Calculated properties

Calculations on SrPdInGa in R3m, #160 with r2SCAN meta-GGA yield a real part of the dielectric function at 633 nm of -6.2 and an ε2 at 633 nm of 9.5.

With r2SCAN meta-GGA, we obtain for A15 Ta3Sn a shear modulus of 38 GPa and an E-modulus of 106 GPa.

Calculations on a-Te76Sb16Ge8 with r²SCAN+rVV10 (remark: a learned potential made the glass) yield a ρ of 5.763 g/cm3, an E-modulus of 21.297 GPa, a mean coordination number ⟨r⟩ of 2.568, an average nearest-neighbor bond length of 2.837 Å and an energy of formation ΔEf of 0.053 eV/atom.

With r²SCAN+rVV10, we obtain for Ba2CaGa2As4 in C2/m, #12 (temp. 300 K) a phonon frequency at which cumulative κ_lat reaches 50% of the total of 42 cm^-1 and a phonon frequency at which cumulative κ_lat reaches 90% of the total of 98 cm^-1.

With r²SCAN+rVV10, we obtain for a TiN(100) (Fm-3m)/SrMg2As2(10-11) (P-3m1) stack (remark: this method failed a lab check: work of separation) a work of separation (WoS) of 0.686 J m⁻².

With r²SCAN+rVV10 shifted to the HSE06 gap, we obtain for AgInBr4 in P-42c, #112 an energy at which direct absorption first reaches 1 per micrometre of 3.32 eV, a computed optical absorption onset relative to Eg of 0.02 eV, an energy at which direct absorption first reaches 10 per micrometre of 4.14 eV, a direct-transition absorption coefficient α(589 nm) of 0.00 per μm and a maximum theoretical PV efficiency for a 0.5-micrometer-thick absorber (direct absorption only) of 2.1 %.

With DFT (PBEsol), we obtain for IrAs3 in Im-3 a computed band-gap energy of 0.17 eV.

Calculations on Ba2CuRuO6 in I4/mmm, #139 with r2SCAN meta-GGA yield a Curie-Weiss temperature θCW of 151 K.

With r2SCAN meta-GGA, we obtain for Sc2Pd7Au3 in Fmmm, #69 an atomic volume of 16.1 A^3/atom.

Calculations on C3H6ClN3 in P2_1/c, #14 with r²SCAN+rVV10 yield an E_hull of 250 meV per atom, a cohesive energy of 4.23 eV/atom and a mass density of 1.50 g/cm3.

With r²SCAN+rVV10 shifted to the HSE06 gap, we obtain for PbIBr2 in C2/m a computed optical absorption onset relative to Eg of 0.35 eV, an energy at which direct absorption first reaches 10 per micrometre of 2.99 eV, a direct-transition absorption coefficient α(589 nm) of 0.00 per μm and a maximum theoretical PV efficiency for a 0.5-micrometer-thick absorber (direct absorption only) of 5.3 %.

With r²SCAN+rVV10, we obtain for Tl2SrTiSe4 in P2_12_12, #18 an orientation-averaged dn/dp of 54.16 10⁻³ per GPa, a highest photoelastic stress coefficient of 41.84 per TPa, a highest AO figure of merit for longitudinal acoustic waves of 156.11 10⁻¹⁵ s³/kg and a maximum Brillouin figure of merit n⁷p²/(ρv) of 2207 10⁻⁹ m² s/kg.

With HSE06 hybrid DFT, we obtain for K2IrCl4F2 in C2/m, #12 a maximum absolute site-projected moment within Ir spheres of 0.52 μ_B.

Calculations on C4H10N12O2 in Cc, #9 with HSE06 hybrid DFT yield a computed band-gap energy of 3.95 eV.

Calculations on C28H26N4O4 in P-1, #2 with r²SCAN+rVV10 yield a m*_DOS (electrons) of 6.7 m_0, a conduction band effective density of states Nc at 300 K of 4.3e+20 cm^-3, an energy of the next conduction band above the lowest one of 0.96 eV, a mh* of 13 m_0, a hole DOS effective mass of 7.6 m_0 and a Nv at 300 K of 5.2e+20 cm^-3.

With r²SCAN+rVV10, we obtain for Ca8As5S in I-4, #82 (remark: metallic, and in good metals electrons carry most of the heat) a B/G ratio of 1.77, a compressional wave velocity of 5.02 km s⁻¹, a transverse acoustic velocity of 2.85 km s⁻¹, a vm of 3.17 km s⁻¹, a ΘD of 325 K and a κL,min of 0.71 W m-1 K-1.

Calculations on PaTaVO6 in P-31c, #163 with r²SCAN+U yield a mean Bader charge on protactinium atoms of 2.94 e, a mean Bader charge on tantalum atoms of 2.95 e, a mean Bader charge on vanadium atoms of 1.63 e and a mean Bader charge on oxygen atoms of -1.25 e.

Calculations on LaTiRh in P4/nmm with r2SCAN meta-GGA yield a real part of the dielectric function at 633 nm of 5.6 and an ε2 at 633 nm of 17.

Calculations on SrNiAl4Si2 in P4/mmm, #123 with r2SCAN meta-GGA yield a Sr 4d partial density of states at the Fermi level per eV per Sr atom of 0.17, a Ni 3d partial density of states at the Fermi level per eV per Ni atom of 0.15, an Al 3p partial density of states at the Fermi level per eV per Al atom of 0.13 and a Si 3p partial density of states at the Fermi level per eV per Si atom of 0.19.

Calculations on La2AuIn8 in P4/mmm with r2SCAN meta-GGA yield an interband ε2 at 3 eV of 9.5 and an interband ε2 at 5 eV of 5.6.

With r2SCAN meta-GGA, we obtain for La3Mg2Ag4 in C2/m, #12 a bare intraband plasma frequency ħω_p of 3.09 eV, a minimum unscreened plasma energy over polarizations of 2.64 eV, a lowest plasmon frequency of 10.53 eV, a Q_LSP (−ε′/ε″) at 633 nm of 0.88, a solar energy absorption of an opaque layer of 33 % and a luminous transmittance of a 10 nm thick film of 37 %.

Calculations on Y10PdCd3 in P6_3/mmc, #194 with r2SCAN meta-GGA yield a zz component of the Pd electric-field-gradient tensor in its principal axis system of 21.5 ×10²¹ V/m², a Pd-site field-gradient asymmetry parameter of 0.00, a Pd quadrupolar coupling constant CQ (absolute value) of 343 MHz, a highest nuclear quadrupole resonance frequency of palladium of 103 MHz, a zz component of the Cd electric-field-gradient tensor in its principal axis system of 6.11 ×10²¹ V/m² and a Cd-site field-gradient asymmetry parameter of 0.43.

Calculations on AgBi in Pmma, #51 with mBEEF (remark: doubtful: it includes the strain energy of another functional's geometry) yield a heat of formation of 0.07 eV/atom.

With r2SCAN meta-GGA, we obtain for SmCo4B in P6/mmm, #191 a shear modulus of 74.5 GPa, an E-modulus of 194 GPa, a Poisson's ratio σ of 0.30, a mass density of 8.76 g/cm3, a hydrostatic bulk modulus of 161 GPa and an elastic anisotropy index Aᵁ of 0.07.

With HSE06 hybrid DFT, we obtain for TlSrMnCl6 in P-3, #147 a computed band-gap energy of 1.64 eV.

With r2SCAN meta-GGA, we obtain for RbSbO2 in C2/c, #15 an average second-order on-site IFC of Rb atoms of 38 N/m, an average second-order on-site IFC of Sb atoms of 331 N/m and an average second-order on-site IFC of O atoms of 167 N/m.

Calculations on HgTe (mercury(II) telluride) in F-43m, #216 with HSE06+D3 yield a magnetic moment per atom of 0.00 Bohr magnetons per atom.

Calculations on NiCo2F6 in P42/mnm with r²SCAN+U yield an antiferromagnetic-to-paramagnetic transition temperature of 39 K, a mean-field transition temperature TMF of 55 K, a Curie-Weiss temperature θCW of -58 K, a magnon bandwidth W of 16 meV, a max. magnon speed of 3.0 km s⁻¹ and a min. magnon speed of 1.8 km s⁻¹.

Calculations on Ag2Bi2O2SSe in P4mm, #99 with r²SCAN+rVV10 yield a computed band-gap energy of 0.78 eV.

Calculations on Sc3PdAg2 in P4/mmm, #123 with r2SCAN meta-GGA yield a shear modulus of 33.2 GPa, an E-modulus of 89.5 GPa, a Poisson's ratio σ of 0.35, a mass density of 6.58 g/cm3, a hydrostatic bulk modulus of 98.2 GPa and an elastic anisotropy index Aᵁ of 0.38.

With rVV10, we obtain for C4H5BrClN3 in P-1, #2 ((001) biaxial strain, ε = +1.5%) an atomic volume of 12.0 A^3/atom. As measured, unstrained C4H5BrClN3 (P-1) has a volume of 11.97 Å³/atom (158 K, diffraction).

With r²SCANh, we obtain for PbY8Ta3O21 in C2, #5 a computed band-gap energy of 1.68 eV.